When barium magnesium niobium oxide (Ba₃MgNb₂O₉) in P3̄m1, No. 164 is calculated with HSE06, the calculated E_gap is 4.4 eV.
We ran r2SCAN+rVV10 with HSE06 band edges on InGaO₃ (112̄0) (P6₃/mmc) contacted by RuAl (100) (Pm3̄m) (remark: this method failed a lab check: a barrier's change between two metals on one substrate) and found that its Schottky barrier Φ_n is 0.24 eV and its Schottky barrier Φ_p is 3.06 eV.
We ran r2SCAN+rVV10 with HSE06 band edges on Te on Hg's site in HgCdTe2 in Pmn21 (in the growth that favours it most) and found that its formation energy (charge +2, Fermi level at VBM) is 1.04 eV, its formation energy (charge +1, Fermi level at VBM) is 1.05 eV, its formation energy (charge 0, Fermi level at VBM) is 1.19 eV, its formation energy (charge -1, Fermi level at VBM) is 2.20 eV and its formation energy (charge -2, Fermi level at VBM) is 3.06 eV.
We ran r²SCAN on CoIr5Al6 in Cmmm and found that its V/N is 13 Å³/atom.
We ran r²SCAN on V₃NbC₂P₂ in P3m1, No. 156 and found that its Drude plasma frequency is 3.95 eV, its Fermi velocity v_F (rms) is 4.26 ×10⁵ m/s, its ρ_0λ product is 13.9 ×10⁻¹⁶ Ω m², its min. plasma freq. is 3.89 eV, its largest intraband plasma frequency is 4.08 eV and its ρ × λ (best axis) is 13.8 ×10⁻¹⁶ Ω m².
When amorphous 84.7HfO₂-5.8Y₂O₃-9.5MgO (mol%) is calculated with r2SCAN+rVV10 (remark: a learned potential made the glass), the k_min(300 K) in the Cahill-Pohl model is 0.88 W m-1 K-1, the Cahill–Pohl κ_min(T → ∞) is 0.97 W m-1 K-1, the compressional wave velocity is 4.61 km/s and the v_T is 2.41 km/s.
We ran r²SCAN on intermetallic La₂Ga₃Al₂ in Cmcm, No. 63 and found that its ρλ product along the least favorable axis is 37.4 ×10⁻¹⁶ Ω m².
When Y2NiPdGa4 in Amm2 is calculated with r²SCAN, the spectral extent of optical hyperbolicity is 0.00 eV and the avg. Im ε_inter for λ from 800 to 2500 nm is 27.
When PbFCl-type NdSF is calculated with r2SCAN + SOC, the undoped Seebeck coefficient α at 900 K (scattering rate ∝ DOS) is -874 μV K⁻¹.
When titanium chromium carbide (TiCrC) in P6̄2m, No. 189 is calculated with r²SCAN, the net magnetization is 0.49 T and the spin polarization at the Fermi level is -40 %.
When the (001) Pb₂As₃O₆Br surface in P2₁/m, No. 11 (terminated by Br over As, from the bulk band edges) is calculated with r²SCAN, the surface EA is 2.7 eV.
When F in an interstitial position (Fᵢ) in cadmium antimonide (CdSb₂) in I4₁22, No. 98 is calculated with the study of a defect (r2SCAN+rVV10, against HSE06's band edges), the E_f(defect) at E_F = (E_V + E_C)/2 for the most favorable chemical potentials is 0.70 eV and the formation energy of the interstitial with the Fermi level at midgap, referenced to the pure element is -3.01 eV.
When the (001) AgBa₂TeO₆ surface in I4/m, No. 87 (terminated by half a layer of Ba over O, from the bulk band edges) is calculated with r²SCAN, the surface EA is 3.1 eV.
We ran vdW-DF2 on ordered Rb₀.₈K₀.₂H in R3̄m, No. 166 (remark: doubtful: it includes the strain energy of another functional's geometry) and found that its formation energy from the elements is -0.3 eV/atom.
Experimentally, SrTiO3 (cubic perovskite, Pm-3m) has a highest zone-centre phonon of 546.1 cm⁻¹ (single crystal, 300 K, FTIR reflectivity). When strontium titanium oxide (SrTiO₃) in P2₁/m, No. 11 is calculated with r²SCAN (remark: without LO-TO splitting), the ω_max(Γ) is 842 cm⁻¹.
When Cs2O2 in Immm is calculated with r2SCAN+rVV10, the conduction-band density-of-states effective mass is 0.93 mₑ, the conduction band effective density of states N_c at 300 K is 2.2e+19 per cm³, the energy offset of the second conduction band from the first is 0.48 eV, the hole eff. mass is 1.7 mₑ, the valence-band density-of-states effective mass is 1.7 mₑ and the effective density of states at the valence band edge at 300 K is 5.7e+19 per cm³.
We ran r2SCAN+rVV10 on a (114)-oriented surface of mercury beryllium telluride (HgBeTe₂) in I4̄2d, No. 122 and found that its surface formation energy is 0.5 J m⁻².
We ran r²SCAN on the (100) CaBe2Ge2-type Ir₂HoSi₂ surface (terminated by Ir2HoSi2 over Ir2HoSi2) and found that its workfunction is 4.4 eV.
When GdMoO4Br in P-1 is calculated with r²SCAN, the average Bader volume per Gd atom is 14.9 Å3, the average Bader volume per Mo atom is 10.8 Å3, the average Bader volume per O atom is 16.1 Å3 and the average Bader volume per Br atom is 36.0 Å3.
We ran HSE06 on Cl on O's site in monoclinic AlNbO4 in C2/m (site 4i at 0.37 0 0.81) (remark: further charges may be stable) and found that its E(+/0) - E_VBM is 3.87 eV and its E_CBM - E(+/0) is 0.80 eV.
Experimentally, undoped Ba5Nb4O15 (P-3m1) has a band gap of 3.59 eV (powder, UV-vis diffuse reflectance). We ran HSE06 on Ta substituting for Nb (3-fold site) in Ba5Nb4O15 in P-3m1 (1 in 4) and found that its calculated maximum gap around the Fermi energy is 4.062 eV and its calculated HOMO-LUMO gap is 4.062 eV.
When strontium chromium nitride (Sr₅Cr₂N₇) in P1̄, No. 2 is calculated with r²SCAN, the energy above hull (E_hull) is 0.0 meV/atom, the cohesive energy is 4.63 eV/atom and the crystallographic density D_x is 4.68 g cm⁻³.
We ran r2SCAN+U on lanthanum nickel aluminum oxide (La₄NiAl₃O₁₂) in I4/mmm, No. 139 and found that its energy above hull (E_hull) is 34 meV/atom and its crystallographic density D_x is 6.72 g cm⁻³.
We ran r²SCAN on intermetallic Mg₂Au₄InSn in R3̄m, No. 166 and found that its ε_1 at 633 nm is -30 and its imaginary part of the relative permittivity at 633 nm is 23.
When juangodoyite Na₂CuC₂O₆ is calculated with r2SCAN + SOC, the Cu orbital magnetic moment (spin quantization axis along b) is 0.024 μ_B and the orbital moment μ_L of Cu for spins parallel to [0.54 0 1] is 0.025 μ_B.
We ran r²SCAN on intermetallic Pt₃Cu₂Ag in P3̄m1, No. 164 and found that its ρλ product along the least favorable axis is 17.3 ×10⁻¹⁶ Ω m².
When BaCu13 in Fm-3c is calculated with r²SCAN, the C11 is 168 GPa, the C12 is 82.6 GPa and the C44 is 40.7 GPa.
When lanthanum platinum zinc phosphide (La₂Pt₆ZnP) in Pmmn, No. 59 is calculated with r²SCAN, the number of 5d electrons per lanthanum atom in filled states is 2.0, the centre of gravity of the occupied La 5d states with respect to the Fermi energy is -3.41 eV, the number of 4f electrons per lanthanum atom in filled states is 0.2, the centre of gravity of the occupied La 4f states with respect to the Fermi energy is -2.70 eV, the number of 5d electrons per platinum atom in filled states is 9.0 and the centre of gravity of the occupied Pt 5d states with respect to the Fermi energy is -3.59 eV.
When Y₃Te₂S₂ in C2/m, No. 12 is calculated with r2SCAN+rVV10, the spectral extent of optical hyperbolicity is 0.12 eV and the avg. Im ε_inter for λ from 800 to 2500 nm is 4.1.
We ran r²SCAN on cesium rubidium beryllium phosphide (Cs₂Rb₂BeP₂) in R3̄m, No. 166 and found that its formation energy from the elements is -0.5 eV/atom.
When a substitutional C impurity at the B site (C_{B}) in niobium platinum boride (NbPtB) in Cmcm, No. 63 (1 out of 10) is calculated with r2SCAN+D3(BJ), the density of states within about 0.4 eV of the Fermi energy is 0.374 states/eV per atom.
When tetragonal Pb₂CsCl₅ is calculated with r2SCAN+rVV10 shifted to the HSE06 gap, the direct optical absorption onset E_onset at 1 μm⁻¹ is 4.95 eV, the calculated blueshift of the absorption onset from the bandgap is 0.16 eV, the direct optical absorption onset E_onset at 10 μm⁻¹ is 4.96 eV, the direct optical absorption coefficient α at λ = 589 nm is 0.00 per μm and the photovoltaic efficiency limit of a 0.5 μm film from direct optical transitions is 0.0 %.